Calculated properties

Q: What does r2SCAN+rVV10 give for TaN(11-20) [P-6m2]/Mo2C(010)?
A: The ideal work of separation is 4.84 J/m², the shortest distance across the interface is 2.06 Å and the interfacial contact potential is 0.45 eV.

Task: estimate the r2SCAN+U result for monoclinic V2Mo3O12 (space group C2/c).
Answer: volume per atom 17 A^3/atom

Task: estimate the r²SCAN result for tetragonal Hf2Cu2Al (space group P4/mbm).
Answer: density of states at the Fermi energy 0.49 per eV per atom

Task: estimate the LDA result for a neutral S vacancy (site 1 of 3) in Pb3SnS4 (space group Pmn21) (32-atom cell, from the pure elements) (remark: doubtful: it includes the strain energy of another functional's geometry).
Answer: formation enthalpy 2.8 eV

Q: What does HSE give for K2Mn(PO4)2 (space group P-3)?
A: The calculated energy band gap is 3.6 eV.

Q: What does r2SCAN-L give for diamond-cubic Ge (space group Fd-3m)?
A: The cell length a is 5.710 Å.
Experimentally, Ge (Fd-3m) has a = 5.66 Å.

Task: estimate the LDA result for cubic Ti3Sn (space group Pm-3m) ((001)-plane biaxial strain: +1.6%).
Answer: volume per atom 17 A^3/atom

Q: What does GGA-PBEsol give for orthorhombic CrHfCN (space group Pmma) (m/n superlattice, m = 2, n = 2)?
A: The volumetric mass density is 10.29 g cm⁻³, the avg. NN distance rNN is 2.103 Å, the cell length a is 4.366 Å, the unit cell dimension b is 4.364 Å, the lattice parameter c is 8.693 Å and the avg. distance from N to its 6 NNs is 2.191 Å.

Q: What does r²SCAN give for monoclinic MgZn2Te3 (space group Cc)?
A: The volumetric mass density is 4.92 g cm⁻³, the energy above the convex hull of competing phases is 13 meV atom⁻¹ and the E_coh per atom is 2.63 eV atom⁻¹.

Task: estimate the r²SCAN result for trigonal CuScS2 (space group P3m1).
Answer: Cu-projected ⟨ωph⟩ 118 cm-1, Sc-projected ⟨ωph⟩ 200 cm-1 and S-projected ⟨ωph⟩ 260 cm-1

Q: What does r²SCAN give for cubic YVFe4 (space group F-43m)?
A: The site-projected magnetic moment of Y is -0.35 μB, the site-projected magnetic moment of V is -2.70 μB and the site-projected magnetic moment of Fe is 2.61 μB.

Task: estimate the r2SCAN+rVV10 shifted to the HSE06 gap result for monoclinic PdSO4 (space group Cc).
Answer: refractive index along c* at a wavelength of 589 nm 1.70, refractive index n along [100] at λ = 589 nm 2.05 and b-axis refractive index at 589 nm 2.05

Q: What does r²SCAN give for orthorhombic Na2AuBi (space group Cmcm)?
A: The wavenumber of the lowest-lying optical phonon at the Brillouin zone centre (negative if imaginary) is 36.93 cm-1.

Task: estimate the r2SCAN with HSE06 band edges result for antisite Ga on the Bi sublattice in triclinic Bi25GaO39 (space group P1) (1a position with (x, y, z) = (0.25, 0.07, 0.58)) (remark: further charges may be stable).
Answer: ZPL (h⁺ capture at q = -2) 2.49 eV, reorganisation energy λ for hole capture by a centre of charge -2 0.81 eV, average phonon energy for hole capture in charge state -2 45 meV, Huang–Rhys factor S (lower bound, hole capture, q = -2) 17.9, classical barrier ΔEb for non-radiative hole capture in the -2 charge state 0.87 eV and luminescence band maximum for radiative capture of a hole by the defect with charge -2 1.68 eV

Q: What does r²SCAN give for PaVO4 (space group Cmmm)?
A: The hole effective mass along the c axis is 2.1 mₑ, the effective hole mass parallel to b is 3.6 mₑ and the effective hole mass parallel to a is 6.6 mₑ.

Q: What does r2SCAN+rVV10 give for rhombohedral HfTiCN (space group R3m)?
A: The shear elastic modulus is 199 GPa and the Young's modulus E is 479 GPa.

Task: estimate the r²SCAN result for RhPt3 (space group I4/mmm).
Answer: average Bader volume of Rh 13.4 Å3 and average Bader volume of Pt 15.5 Å3

Task: estimate the r²SCAN result for orthorhombic ordered Sr1.5Ca0.5Ge (space group Ibam).
Answer: effective mass of electrons 0.50 mₑ

Q: What does HSE06+BSE give for rhombohedral Y6WO12 (space group R-3) (+1.2% [0001] uniaxial strain)?
A: The binding energy of the first direct exciton is 1.128 eV, the excitation energy of the lowest-lying bright excitonic state is 4.118 eV and the real part of the complex refractive index at 589 nm with excitonic effects is 2.154.

Task: estimate the r²SCAN result for tetragonal V4MoSb4 (space group I4/m).
Answer: Drude plasma energy ħΩ_p 1.85 eV, Fermi velocity vF (rms) 1.76 ×10⁵ m/s, λ × ρ0 28.2 ×10⁻¹⁶ Ω m², plasma frequency along the direction where it is lowest 1.42 eV, maximum plasma frequency 2.51 eV and figure of merit ρλ along the optimal transport axis 17.1 ×10⁻¹⁶ Ω m²

Task: estimate the r2SCAN+rVV10 result for triclinic K2VTe3 (space group P-1).
Answer: E_hull 39 meV atom⁻¹, E_coh per atom 3.23 eV atom⁻¹, volumetric mass density 3.87 g cm⁻³ and formation energy with SOC -0.845 eV atom⁻¹

Task: estimate the r²SCAN result for substitutional Mg on the Ti site in monoclinic TiPt7 (space group C2/m) (substitution level 1/4).
Answer: cell length a 5.544 Å, unit cell dimension b 5.542 Å, lattice parameter c 8.375 Å, avg. dopant–NN distance (12 neighbors) 2.767 Å and relative variation of the volume per atom -0.022 %

Task: estimate the GGA-PBEsol result for Li2H4O2BrI (space group Pmm2) (+1% uniaxial strain along [001], other dimensions held) (remark: without LO-TO splitting).
Answer: highest-frequency Γ mode without LO–TO splitting 3368 cm-1

Task: estimate the r²SCAN result for orthorhombic Sr3Ge2Si2 (space group Immm).
Answer: enthalpy of formation -0.6 eV atom⁻¹

Q: What does r²SCAN give for monoclinic Mn6Ga3C2N (space group C2/m)?
A: The calculated energy band gap is 0.0 eV.

Task: estimate the r2SCAN+rVV10 result for tetragonal Ba5PbP2 (space group I4/mcm).
Answer: E_hull 0.0 meV atom⁻¹, E_coh per atom 3.74 eV atom⁻¹, volumetric mass density 5.19 g cm⁻³ and formation energy with SOC -1.080 eV atom⁻¹

Q: What does r²SCAN give for BaB2S6 (space group Cmce) (at 600 K)?
A: The third-order anharmonic force in classically sampled thermal configurations as a percent of the harmonic force is 22, the four-phonon share of heat-carrying phonon scattering in per cent is 22 and the percentage contribution of tunneling to thermal conductivity is 26.

Task: estimate the r²SCAN result for orthorhombic HfAuZn2 (space group Cmcm).
Answer: hyperbolic bandwidth 0.00 eV and average interband contribution to Im(ε) in the 800–2500 nm range 31

Task: estimate the r2SCAN with HSE06 band edges result for a Si vacancy in wadsleyite (Mg2SiO4) (space group Imma) (remark: further charges may be stable).
Answer: unpaired-electron count n_unp at a net charge of +2 0.00, unpaired-electron count n_unp at a net charge of +1 1, unpaired-electron count n_unp at a net charge of 0 0.00, unpaired-electron count n_unp at a net charge of -3 1 and unpaired-electron count n_unp at a net charge of -4 0.00

Task: estimate the r²SCAN result for monoclinic BaNb3O7N (space group Cm).
Answer: E_hull 90 meV atom⁻¹, E_coh per atom 6.58 eV atom⁻¹ and volumetric mass density 5.02 g cm⁻³

Q: What does r²SCAN give for tetragonal Ca2Pt3AlSi4 (space group P-4m2)?
A: The bare intraband plasma frequency ħω_p is 5.17 eV, the unscreened plasma energy (minimum over polarisation directions) is 3.90 eV, the lowest plasmon energy is 17.03 eV, the plasmonic quality factor −ε1/ε2 at 633 nm is 0.52, the solar energy absorption of an opaque layer is 40 % and the luminous transmittance of a 10 nm thick film is 42 %.

Task: estimate the r2SCAN with spin–orbit coupling result for KNa2BN2 (space group I4/mmm).
Answer: r2SCAN Eg w/ SOC 2.46 eV